First-principles data

Ti2CN in No. 160 | DFT (PBE) | density of states within about 0.2 eV of the Fermi level: 0.423 states/eV per atom | mean Fermi velocity: 3.918 10⁵ m/s
Co6MoNb in No. 187 | DFT (r2SCAN) | density of states within about 0.2 eV of the Fermi level: 0.906 states/eV per atom | shear modulus (Hill average): 140.7 GPa | Young's modulus (Hill average): 360.9 GPa | elastic constant C11: 471.7 GPa | elastic constant C12: 188.0 GPa | elastic constant C13: 162.0 GPa
delta-hafnium(III) nitride, under biaxial strain of -1.2% in the (110) plane | DFT (PBE) | density of states within about 0.2 eV of the Fermi level: 0.296 states/eV per atom | mean Fermi velocity: 10.99 10⁵ m/s | energy relative to the unstrained cell: 5.438 meV/atom | mean in-plane stress, positive in tension: -6.453 GPa
α-aluminium, -0.5% axial strain in the [110] direction | RPBE | density of states within about 0.2 eV of the Fermi level: 0.390 states/eV per atom | mean Fermi velocity: 14.92 10⁵ m/s | Drude plasma energy (mean over directions): 12.37 eV | resistivity times mean free path, ρλ (mean over directions): 5.074 10⁻¹⁶ Ω m² | energy relative to the unstrained cell: 0.218 meV/atom | uniaxial stress, positive in tension: -0.643 GPa [expt.: unstrained Al (Fm-3m): plasma energy 14.8 eV, product of resistivity and mean free path 7.6 10⁻¹⁶ Ω m² (single crystal, by Fuchs' model, residual resistivity against thickness)]
Au2Mg in No. 227 | DFT (PBEsol) | density of states within about 0.2 eV of the Fermi level: 0.420 states/eV per atom | Drude plasma energy (mean over directions): 5.158 eV | resistivity times mean free path, ρλ (mean over directions): 12.88 10⁻¹⁶ Ω m²
Au3Ag in No. 164 | DFT (PBEsol) | density of states within about 0.2 eV of the Fermi level: 0.283 states/eV per atom | mean Fermi velocity: 12.59 10⁵ m/s | Drude plasma energy (mean over directions): 8.423 eV | Drude plasma energy (in the basal plane): 8.795 eV | Drude plasma energy (along c): 7.625 eV | resistivity times mean free path, ρλ (mean over directions): 8.915 10⁻¹⁶ Ω m²
WSi in Pm-3m | AM05 | density of states within about 0.2 eV of the Fermi level: 1.074 states/eV per atom | mean Fermi velocity: 4.611 10⁵ m/s
ZrNbCN in No. 123 | DFT-LDA | density of states within about 0.2 eV of the Fermi level: 0.361 states/eV per atom | mean Fermi velocity: 7.793 10⁵ m/s
hexagonal titanium diboride | DFT (PBEsol) | density of states within about 0.2 eV of the Fermi level: 0.126 states/eV per atom
CoRh in No. 59, (100)-oriented surface, 5.2 Å slab | DFT (r2SCAN) | density of states within about 0.2 eV of the Fermi level: 0.982 states/eV per atom | spin polarisation near the Fermi level: -50.92 % | largest spin moment on one atom: 2.188 μB
LuN2 in No. 225 | DFT (PBEsol) | density of states within about 0.2 eV of the Fermi level: 1.224 states/eV per atom | mean Fermi velocity: 3.565 10⁵ m/s | Drude plasma energy (mean over directions): 7.130 eV | resistivity times mean free path, ρλ (mean over directions): 4.806 10⁻¹⁶ Ω m²
AlB2-type zirconium boride in No. 191, at p = 5 GPa | DFT-LDA | density of states within about 0.2 eV of the Fermi level: 0.100 states/eV per atom
NiAl in No. 166 | DFT-LDA | density of states within about 0.2 eV of the Fermi level: 0.369 states/eV per atom | mean Fermi velocity: 6.712 10⁵ m/s
ordered W0.875Mo0.125 in No. 115 | DFT (PBE) | density of states within about 0.2 eV of the Fermi level: 0.329 states/eV per atom
alpha-elemental tin in No. 227, under biaxial strain of +1.2% in the (111) plane | WC+SOC | density of states within about 0.2 eV of the Fermi level: 0.090 states/eV per atom
ZnBa in No. 221, at the lattice parameters of BaCd | revPBE+D3(BJ) | density of states within about 0.2 eV of the Fermi level: 0.792 states/eV per atom | mean Fermi velocity: 5.789 10⁵ m/s